DFT results

BeGeSb2 (I-42d) was studied in r²SCAN + spin-orbit coupling (remark: The undoped crystal's own electrons and holes change the coefficient by 10 μV/K or more up to 10¹⁹ per cm³ at 300 K, up to 10¹⁹ at 600 K and up to 10²⁰ at 900 K, and the second set's often at heavier doping and lower temperature too. Those values hang on the gap, and on giving electrons and holes the same relaxation time. r2SCAN usually makes a gap too narrow. HSE06 gives these bands a gap of 0.36 eV), where its undoped conductivity over relaxation time (300 K) equals 0.68 ×10¹⁸ per Ω m s, its undoped conductivity over relaxation time (600 K) equals 2.5 ×10¹⁸ per Ω m s and its undoped conductivity over relaxation time (900 K) equals 5.1 ×10¹⁸ per Ω m s. Within r²SCAN + spin-orbit coupling, Ge2TeSe (Pmc21) (remark: The undoped crystal's own electrons and holes change the coefficient by 10 μV/K or more up to 10¹⁹ per cm³ at 600 K and up to 10²⁰ at 900 K, and the second set's often at heavier doping and lower temperature too. Those values hang on the gap, and on giving electrons and holes the same relaxation time. r2SCAN usually makes a gap too narrow. HSE06 gives these bands a gap of 0.36 eV) is found to have a undoped Seebeck coefficient (300 K) of 108 μV/K, a undoped Seebeck coefficient (600 K) of 70 μV/K and a undoped Seebeck coefficient (900 K) of 57 μV/K. Within r2SCAN, Zn20Fe2Zr (Fd-3m) is found to have an energy of formation of -0.1 eV/atom. ScGd3O6 (Cmc21) was studied in r²SCAN, at 300 K with vibrations, where its volume at 300 K with vibrations by r2SCAN equals 14.22 Å³ per atom. TiAg2S2Te (Cmc21) was studied in r2SCAN, where its energy of formation equals -0.6 eV/atom. Within r2SCAN, SnPdMgSc (F-43m) is found to have a mean Bader charge (Sc) of 1.48 e, a mean Bader charge (Mg) of 1.58 e, a mean Bader charge (Pd) of -1.56 e and a mean Bader charge (Sn) of -1.50 e. Within PBE0, half-Heusler titanium nickel tin (F-43m) is found to have a lattice constant a of 5.881 Å. When it is measured, a = 5.93 Å (half-Heusler, powder). Y2CaSrS4 (P2/m) was studied in r2SCAN, where its reflectance (450 nm) equals 5 %, its reflectance (550 nm) equals 11 %, its reflectance (633 nm) equals 53 % and its reflectance (650 nm) equals 59 %. YCa4Se5 (I4/m) was studied in r²SCAN+rVV10, where its electrons per atom (filled shells, Y 4d) equals 2.1, its electrons per atom (filled shells, Se 4p) equals 5.2 and its band centre from the Fermi level (filled shells, Se 4p) equals -4.53 eV. Within r2SCAN, Ga2Mn5Si (I4/mmm) (remark: metallic, and in good metals electrons carry most of the heat) is found to have an electronic thermal conductivity by Wiedemann Franz at 300 K (PBEsol) of 29 W/(m K), a bulk over shear modulus of 1.50, a longitudinal sound speed of 5.80 km/s, a transverse sound speed of 3.45 km/s, a mean sound speed of 3.82 km/s, a Debye temperature of 485 K and a minimum lattice thermal conductivity of 1.3 W/(m K). CuRh2La4 (Cm) was studied in r2SCAN, where its states at the Fermi level per eV per atom of its element (La 5d) equals 0.89, its states at the Fermi level per eV per atom of its element (La 4f) equals 0.075, its states at the Fermi level per eV per atom of its element (Rh 4d) equals 0.17 and its states at the Fermi level per eV per atom of its element (Cu 3d) equals 0.059. Heusler SnTiPd2 (Fm-3m) was studied in r2SCAN, where its mean Bader charge (Pd) equals -0.89 e, its mean Bader charge (Ti) equals 1.48 e and its mean Bader charge (Sn) equals 0.31 e. Within r2SCAN, Ag5Sb4 (I4/mmm) is found to have a volume of 22 Å³/atom. Ni2Pt7 (P-31m) (at 7.5 GPa) was studied in PBEsol+SOC, where its density of states within about 0.2 eV of the Fermi level equals 1.625 states/eV per atom, its largest spin moment on one atom equals 0.718 μB and its largest orbital moment on one atom, in size equals 0.116 μB. Pt3Ir6ZrHf2 (C2/m) (+1.5% biaxial strain parallel to (001)) was studied in AM05, where its density of states within about 0.4 eV of the Fermi level equals 0.536 states/eV per atom, its energy relative to the unstrained cell equals 12.88 meV/atom and its mean in-plane stress, positive in tension equals 8.928 GPa. TaAsPCl13 (Cmc21) was studied in r²SCAN+rVV10, where its band centre from the valence band top (filled shells, Cl 3p) equals -2.16 eV. Within r2SCAN, ZnPtY2 (Fm-3m) is found to have an absorption of a small sphere in water (400 to 700 nm) of 26 μm²/μm³ and an absorption of a small sphere in water (700 to 1350 nm) of 7.6 μm²/μm³. Within r²SCAN with HSE06 band edges, a vanadium antisite on the Sc site in scheelite scandium vanadate is found to have a transition level above valence band (+2/+1) of 1.52 eV, a transition level below conduction band (+2/+1) of 2.46 eV, a transition level above valence band (+1/0) of 2.15 eV, a transition level below conduction band (+1/0) of 1.83 eV, a transition level above valence band (0/-1) of 3.33 eV and a transition level below conduction band (0/-1) of 0.65 eV. Within r2SCAN, AgCsS (P4/nmm) is found to have a bulk modulus of 24 GPa. Zr2TiCu (P4/mmm) was studied in LDA, where its energy of formation equals -0.1 eV/atom. Within r2SCAN, a neutral vanadium antisite on the Te site in a sheet of VHf2S4Te2 (cell size N_atoms = 27) is found to have a height between the outermost atoms of 3.841 Å, a mean outward shift of the defect site's first shell of neighbours of 0.253 Å and a largest shift of a host atom of 0.647 Å. Interstitial V in VO(PO4) (P4/n) (in the growth that favours it most) was studied in r²SCAN+rVV10 with HSE06 band edges (remark: further charges may be stable), where its formation energy with Fermi level in mid gap equals 0.65 eV. Na3Sr2F7 (I4/mmm) was studied in HSE06, where its calculated least direct gap equals 6.06 eV and its calculated band gap with spin-orbit coupling equals 6.01 eV. Within r²SCAN + spin-orbit coupling, ZrMnO4 (P2/c) is found to have a magnetic anisotropy constant of 0.084 MJ/m³ and a magnetic anisotropy energy of 0.033 meV per magnetic atom.